| Crystal | Space group | System | Method | Result | experiment |
|---|---|---|---|---|---|
| rhombohedral tricalcium silicate (Ca3SiO5) | - | - | r2SCAN | V(300 K) 13.79 Å³/atom; mass density at 300 K 3.05 g/cm³; B_static 108 GPa; bulk modulus (0 K) 104 GPa; bulk modulus (300 K) 103 GPa; isobaric heat capacity at 300 K 171.0 J/(mol K) | volume = 13.10 Å³/atom (diffraction), density = 3.02 g/cm³ (hatrurite, X-ray density), heat capacity = 41.01 cal/(mol K) (hatrurite, 298 K) |
| spinel MnCr2S4 | Fd-3m | - | r2SCAN | phonon entropy S_ph(50 K) 9.1 J/(mol K); phonon entropy S_ph(100 K) 39.9 J/(mol K); phonon entropy S_ph(200 K) 113.4 J/(mol K); phonon entropy S_ph(298 K) 170.8 J/(mol K); phonon entropy S_ph(600 K) 284.9 J/(mol K); phonon entropy S_ph(1000 K) 372.4 J/(mol K) | - |
| orthorhombic Sc6Au5In | No. 71 | - | r2SCAN | E_hull 14 meV/atom; cohesive energy E_c 4.44 eV/atom; electronic density of states at the Fermi level N(E_F) 0.59 per eV per atom; bare electronic specific heat coefficient γ 16.7 mJ/(mol K²); calculated density 9.55 g/cm³; formation energy per atom including spin-orbit coupling -0.827 eV/atom | - |
| trigonal HfNbSnS6 | No. 162 | - | PBEsol+DMFT | electronic specific heat coefficient 8.838 mJ/(mol K²) | - |
| monoclinic Ba4Ni3C5 | No. 12 | - | r2SCAN | E_hull 37 meV/atom; cohesive energy E_c 5.13 eV/atom; electronic density of states at the Fermi level N(E_F) 0.30 per eV per atom; bare electronic specific heat coefficient γ 8.6 mJ/(mol K²); calculated density 5.42 g/cm³ | - |
| monoclinic TaCo2B2 | No. 11 | - | r2SCAN | E_hull 70 meV/atom; cohesive energy E_c 6.39 eV/atom; electronic density of states at the Fermi level N(E_F) 0.45 per eV per atom; bare electronic specific heat coefficient γ 5.35 mJ/(mol K²); calculated density 11.11 g/cm³; formation energy per atom including spin-orbit coupling -0.433 eV/atom | - |
| hexagonal TiZr2 | No. 191 | - | PBEsol+DMFT | electronic specific heat coefficient 9.894 mJ/(mol K²) | - |
| orthorhombic Mg2Pd3Pt3 | No. 47 | - | r2SCAN | E_hull 4 meV/atom; cohesive energy E_c 4.64 eV/atom; electronic density of states at the Fermi level N(E_F) 1.04 per eV per atom; bare electronic specific heat coefficient γ 19.60 mJ/(mol K²); calculated density 13.04 g/cm³; formation energy per atom including spin-orbit coupling -0.527 eV/atom | - |
| tetragonal Fe2AlSi (110) | No. 123 | 15.7 Å thick film | PBEsol+DMFT | electronic specific heat coefficient 19.112 mJ/(mol K²) | - |
| orthorhombic Zr3NiO | No. 63 | - | r2SCAN | phonon entropy S_ph(50 K) 10.5 J/(mol K); phonon entropy S_ph(100 K) 43.0 J/(mol K); phonon entropy S_ph(200 K) 103.5 J/(mol K); phonon entropy S_ph(298 K) 147.0 J/(mol K); phonon entropy S_ph(600 K) 229.5 J/(mol K); phonon entropy S_ph(1000 K) 292.5 J/(mol K) | - |
| tetragonal Ba4SbP2 | No. 122 | - | r²SCAN+rVV10 | E_hull 85 meV/atom; cohesive energy E_c 3.89 eV/atom; electronic density of states at the Fermi level N(E_F) 1.00 per eV per atom; bare electronic specific heat coefficient γ 16.52 mJ/(mol K²); calculated density 4.90 g/cm³; formation energy per atom including spin-orbit coupling -1.214 eV/atom | - |
| monoclinic Sc2NiSn | No. 11 | - | r2SCAN | E_hull 66 meV/atom; cohesive energy E_c 4.58 eV/atom; electronic density of states at the Fermi level N(E_F) 0.35 per eV per atom; bare electronic specific heat coefficient γ 3.32 mJ/(mol K²); calculated density 5.67 g/cm³; formation energy per atom including spin-orbit coupling -0.592 eV/atom | - |